Calculated properties

Task: estimate the r2SCAN result for Ca6Zn5Ge (space group Cmmm).
Answer: volume per atom 24.2 Å3/atom

Q: What does r2SCAN+U give for NaSr2UF8 (space group I4/mmm)?
A: The volume per atom is 15.7 Å3/atom.

Q: What does r2SCAN give for a substitutionally disordered alloy of Ti0.625Ir0.375O2 (space group Pbca)?
A: The volume per atom is 10.9 Å3/atom.

Q: What does r2SCAN+rVV10 give for MoRu3Ni2 (space group Amm2) (under uniaxial strain of +1% in the [100] direction)?
A: The volume per atom is 12.9 Å3/atom.

Task: estimate the PBEsol result for beta-BeO ((001)-plane biaxial strain: +1%).
Answer: volume per atom 7.3 Å3/atom
In experiments on unstrained BeO (P42/mnm), the volume is 6.97 Å³/atom (diffraction).

Task: estimate the r2SCAN result for ordered Zr0.75Ti0.25As (space group P3m1) (at 2.5 GPa).
Answer: volume per atom 19.3 Å3/atom

Task: estimate the r2SCAN+U result for NbV3O8 (space group Cmmm).
Answer: volume per atom 10.4 Å3/atom

Task: estimate the r2SCAN result for CuMnPtO6 (space group P-31c).
Answer: volume per atom 10.0 Å3/atom

Q: What does r2SCAN give for LiBO2 (space group Pbcm)?
A: The volume per atom is 9.1 Å3/atom.
In experiments on LiBO2 (P21/c), the volume is 9.26 Å³/atom (diffraction).

Q: What does r2SCAN+rVV10 give for CsCdPbAs2 (space group C2/m)?
A: The volume per atom is 30.7 Å3/atom.

Q: What does r2SCAN+rVV10 give for Ra4IrI4 (space group C2/m)?
A: The volume per atom is 47.2 Å3/atom.

Q: What does r2SCAN+rVV10 give for YMgSb (space group I4/mmm)?
A: The volume per atom is 24.8 Å3/atom.

Q: What does HSE06+D3 give for HfSn4Se10 (space group P-3m1) (under uniaxial strain of -1.5% in the [1-100] direction)?
A: The volume per atom is 26.2 Å3/atom.

Q: What does r2SCAN give for TaNbCo3Al3 (space group P4mm) ((001)-plane biaxial strain: -1%)?
A: The volume per atom is 13.6 Å3/atom.

Q: What does r2SCAN give for Ti2Fe2Zn (space group Immm)?
A: The volume per atom is 14.3 Å3/atom.

Task: estimate the PBEsol result for Ti2CrB2 (space group P4/mbm).
Answer: volume per atom 10.4 Å3/atom